Calculated properties

niobium carbide (NbC) (Cmcm, orthorhombic), in the NbB lattice
functional: PBEsol+DMFT
Sommerfeld coefficient γ: 2.706 mJ/(mol K²)
lab value: unstrained NbC (Fm-3m): Sommerfeld coefficient = 2.84 mJ/(mol K²) (nearly stoichiometric, composition closest to 1:1)

CoPd3Ni3 (R3m)
functional: PBEsol+DMFT
Sommerfeld coefficient γ: 102.62 mJ/(mol K²)

AgCaSn₂ (Cmcm, orthorhombic)
functional: r2SCAN
ΔE_hull: 64 meV atom⁻¹
E_coh per atom: 3.23 eV atom⁻¹
DOS at the Fermi level: 0.36 per eV per atom
Sommerfeld parameter γ from the bare DOS at E_F: 3.36 mJ/(mol K²)
ρ_calc: 6.38 g cm⁻³
formation energy with SOC: -0.360 eV atom⁻¹

GeRu₃Si₂Zr₃ (P6̄, hexagonal)
functional: PBEsol+DMFT
Sommerfeld coefficient γ: 10.584 mJ/(mol K²)

Ir₅Mn₃ (Cmmm, orthorhombic)
functional: r2SCAN
ΔE_hull: 37 meV atom⁻¹
E_coh per atom: 5.99 eV atom⁻¹
DOS at the Fermi level: 0.77 per eV per atom
Sommerfeld parameter γ from the bare DOS at E_F: 14.64 mJ/(mol K²)
ρ_calc: 16.97 g cm⁻³
formation energy with SOC: -0.333 eV atom⁻¹

GaHf₅Ru₆ (Immm, orthorhombic)
functional: r2SCAN
ΔE_hull: 0.0 meV atom⁻¹
E_coh per atom: 6.84 eV atom⁻¹
DOS at the Fermi level: 0.20 per eV per atom
Sommerfeld parameter γ from the bare DOS at E_F: 5.8 mJ/(mol K²)
ρ_calc: 13.32 g cm⁻³
formation energy with SOC: -0.817 eV atom⁻¹

La₂Sn₄Y₃ (P2₁/c, monoclinic)
functional: r2SCAN
ΔE_hull: 0.0 meV atom⁻¹
E_coh per atom: 4.65 eV atom⁻¹
DOS at the Fermi level: 0.52 per eV per atom
Sommerfeld parameter γ from the bare DOS at E_F: 11.07 mJ/(mol K²)
ρ_calc: 6.24 g cm⁻³
formation energy with SOC: -0.961 eV atom⁻¹

CaGe₃ (I4/mmm, tetragonal)
functional: r2SCAN
ΔE_hull: 164 meV atom⁻¹
E_coh per atom: 3.69 eV atom⁻¹
DOS at the Fermi level: 0.37 per eV per atom
Sommerfeld parameter γ from the bare DOS at E_F: 3.52 mJ/(mol K²)
ρ_calc: 5.15 g cm⁻³
lab value: Sommerfeld coefficient = 6.32 mJ/(mol K²) (from the heat capacity)